DFT results

We ran hybrid DFT (HSE06) on BBaFO3Zn in P-6 ((11-20) biaxial strain, ε∥ = +3%, ε⊥ = 0) and found that its theoretical smallest direct gap is 5.821 eV.

We ran r2SCAN with HSE06 band edges on a F atom occupying a S lattice site (FS) in CuNiS3Sb in P2_12_12_1 (Wyckoff site 4a, (x, y, z) = (0.21, 0.13, 0.91), atomic chemical potentials minimizing the defect formation energy) and found that its defect formation energy with EF halfway between the VBM and CBM is 1.21 eV.

When calcite-type AlBO3 is calculated with r2SCAN shifted to the HSE06 gap, the n(0) is 1.71, the high-frequency dielectric constant is 2.92, the optical constant n at 589 nm is 1.72, the double refraction at long wavelengths is 0.067, the birefringence (λ = 589 nm) is 0.069 and the Abbe number Vd is 93.

When RbLaZnTe3 in Cmcm is calculated with r2SCAN+rVV10, the volume is 36.2 Å3/atom.

When the (101) surface of Fe7Ir in P4/mmm (ending in 2 Fe over 2 Fe and FeIr and, on the other side, ending in 2 Fe over FeIr) is calculated with DFT (r2SCAN), the mean surface energy γ is 2.68 J m⁻² and the average isotropic surface stress (positive = tensile) is 0.1 N/m.

We ran DFT (LDA) on GeHfO8Si2 in Cmmm and found that its average electron effective mass is 0.54 mₑ.

We ran r2SCAN+rVV10 on CdTe2Zn in I-42d and found that its E_form is -0.52 eV/atom.

We ran r2SCAN+U on the (110) facet of F2FeO2Sb in C2/c (top layer half a plane of F, then half a plane of Fe, F, half a plane of F and SbO) and found that its surface energy σ is 0.67 J m⁻².

We ran DFT (LDA) on Mg2Pb3Se5 in R-3m and found that its theoretical smallest direct gap is 0.637 eV.

When AlHf3 in P6_3/mmc is calculated with DFT (r2SCAN), the absorption cross section per particle volume (C_abs/V) for a small sphere immersed in water, 400 to 700 nm is 13 μm²/μm³ and the absorption cross section per particle volume (C_abs/V) for a small sphere immersed in water, 700 to 1350 nm is 4.3 μm²/μm³.

When AgLi2Se4U in P2/m is calculated with DFT (r2SCAN), the net spin moment is 0.00 μB/atom.

We ran hybrid DFT (HSE06) on CrO in P42/mmc (remark: not the ground state; doubtful) and found that its lowest zone-centre optic mode frequency (negative when imaginary) is 187.7 cm-1.

When C2HgN2 in I-42d (at 0.5 GPa) is calculated with HSEsol, the theoretical electronic band gap is 5.93 eV.

We ran r2SCAN+U on BaMnMo2O8 in R-3 and found that its effective mass of conduction electrons within the a–b plane is 8.8 mₑ and its electron effective mass along c is 19 mₑ.

We ran DFT (r2SCAN) on Sr3Rh4Ge4 in Immm and found that its real part of the dielectric function at 633 nm is -2.5 and its ε2 at 633 nm is 15.

We ran r2SCAN+rVV10 on Sr6Sb2AsP in P21/c and found that its square root of the a-axis mean-square displacement of Sr at 298 K is 0.138 Å, its root-mean-square displacement of strontium atoms along b at 298 K is 0.127 Å, its 298 K rms displacement ⟨u_c²⟩^(1/2) of strontium atoms is 0.143 Å, its square root of the a-axis mean-square displacement of Sb at 298 K is 0.134 Å, its root-mean-square displacement of antimony atoms along b at 298 K is 0.114 Å and its 298 K rms displacement ⟨u_c²⟩^(1/2) of antimony atoms is 0.148 Å.

We ran HISS on rock-salt CdO (-0.8% isotropic strain within the (001) plane) (remark: without LO-TO splitting) and found that its ω_max(Γ) is 281 cm-1. In experiments on unstrained CdO (rocksalt, Fm-3m), the highest zone-centre phonon is 262 cm⁻¹ (infrared measurements).

We ran DFT (r2SCAN) on BrCaClH2O2Sr in Cm (in the SrH2PbO2BrCl lattice) and found that its average nearest-neighbor distance is 1.798 Å and its mean bond length between the Ca site and its 3 nearest neighbours is 2.304 Å.

When Cu2Mn2O7 in Fdd2 is calculated with r2SCAN+U, the Cu local moment is -0.62 μ_B and the Mn local moment is 1.59 μ_B.

When Co3Ge in P63/mmc is calculated with r2SCAN+rVV10, the E_form is 0.03 eV/atom.

When AtCl5Zr2 in Amm2 is calculated with r2SCAN+rVV10, the energy separation between the two highest valence bands is 2.56 eV.

We ran r2SCAN with spin–orbit coupling on conduction electrons in Ge4STe3 in P2/c (remark: The undoped crystal's own electrons and holes change the coefficient by 10 μV/K or more up to 10¹⁹ per cm³ at 600 K and up to 10²⁰ at 900 K, and the second set's often at heavier doping and lower temperature too. Those values, of which some even have their sign reversed, hang on the gap, and on giving electrons and holes the same relaxation time. r2SCAN usually makes a gap too narrow. HSE06 gives these bands a gap of 0.65 eV) and found that its thermoelectric power at 600 K and a carrier density of 1e+18 cm⁻³ is -194 μV/K, its thermoelectric power at 600 K and a carrier density of 1e+19 cm⁻³ is -418 μV/K, its thermoelectric power at 600 K and a carrier density of 1e+20 cm⁻³ is -248 μV/K and its thermoelectric power at 600 K and a carrier density of 1e+21 cm⁻³ is -116 μV/K.

When a Ga atom occupying a Ge lattice site (GaGe) in GeO6Ta2 in Cc is calculated with r2SCAN with HSE06 band edges, the zero-phonon line (ZPL) for hole capture at q = -1 is 1.73 eV, the relaxation energy for hole capture in charge state -1 is 1.27 eV, the average phonon energy for hole capture in charge state -1 is 42 meV, the Huang–Rhys factor (lower bound) for hole capture in the -1 charge state is 30.1 and the ΔEb (classical, nonradiative hole capture, q = -1) is 0.04 eV.

We ran DFT (r2SCAN) on SrS2O7 in P-1 and found that its distance between the nearest sulfur and oxygen atoms is 1.44 Å and its distance between the nearest strontium and oxygen atoms is 2.48 Å.

We ran DFT (r2SCAN) on NaAc(CO3)2 in Pmc21 and found that its convex hull distance ΔE_hull is 0.0 meV atom⁻¹, its cohesive energy of the solid is 6.02 eV/atom, its ρ_calc is 4.82 g cm⁻³ and its DFT+SOC formation energy is -2.329 eV/atom.

When Bi12LaNi4 in Im-3 is calculated with r2SCAN+rVV10, the distance between the nearest nickel and bismuth atoms is 2.66 Å and the distance between the nearest lanthanum and bismuth atoms is 3.55 Å.

We ran DFT (r2SCAN) on S2Se3SnY6 in C2/m and found that its absorption cross section per particle volume (C_abs/V) for a small sphere immersed in water, 400 to 700 nm is 27 μm²/μm³ and its absorption cross section per particle volume (C_abs/V) for a small sphere immersed in water, 700 to 1350 nm is 14 μm²/μm³.

We ran r2SCAN+rVV10 on AcRb2Se4Y in P2/m and found that its convex hull distance ΔE_hull is 23 meV atom⁻¹, its cohesive energy of the solid is 4.63 eV/atom, its ρ_calc is 5.04 g cm⁻³ and its DFT+SOC formation energy is -2.043 eV/atom.

When CoNi5Pt2 in Cmmm is calculated with PBEsol+DMFT, the largest local d moment surviving at long times in the paramagnet is 1.326 μ_B, the maximum equal-time d-shell moment is 1.789 μ_B and the quasiparticle mass enhancement factor m*/mb is 2.270.

We ran DFT (r2SCAN) on Ba5Y2Al2ZrO13 in P63/mmc and found that its mh* (ab plane) is 2.3 mₑ and its hole effective mass along c is 11 mₑ.

When YAl7N8 in Cm (at 300 K) is calculated with DFT (r2SCAN), the phononic part of the thermal conductivity is 41 W/(m K), the monoisotopic lattice thermal conductivity is 41 W/(m K), the lattice thermal conductivity κL for 100 nm grains is 20 W/(m K), the lattice thermal diffusivity is 17 mm²/s, the constant-volume heat capacity is 2.35 MJ/(m³ K) and the anharmonic phonon linewidth as a percentage of phonon frequency (weighted by heat capacity) is 0.37.

We ran DFT (r2SCAN) on Cu4Mo in I4/mmm and found that its real part of the dielectric function at 633 nm is -12 and its ε2 at 633 nm is 23.